Calculated properties

## L12 Pd3Ti, -2.4% uniaxial strain along [111]
WC+SOC results
calculated E_g: 0.00 eV

## TiS2 (space group R-3m, no. 166)
DFT-HSE06 results
calculated E_g: 0.58 eV
experiment: TiS2 (1T, P-3m1): band gap = 0.17 eV

## BaPdCdGa (space group R3m), +2% uniaxial strain along [0001]
DFT-HSE06 results
calculated E_g: 0.00 eV

## MoZrS2Te2 (space group Cm, no. 8), 2D sheet, 1 layer
DFT (LDA) results
calculated E_g: 0.00 eV

## AgF (space group P63/mmc)
DFT-HSE06 results
calculated E_g: 1.51 eV
experiment: AgF (Fm-3m): band gap = 2.8 eV (4.8 K)

## In2CdGeSb4 (space group I-42m, no. 121)
DFT-HSE06 results
calculated E_g: 0.23 eV

## BiLa6S4 (space group Cmcm, no. 63)
DFT-HSE06 results
calculated E_g: 0.00 eV

## SrCa3Zn2 (space group P4/mmm), (110) surface, 10.5 Å film
DFT-HSE06 results
calculated E_g: 0.00 eV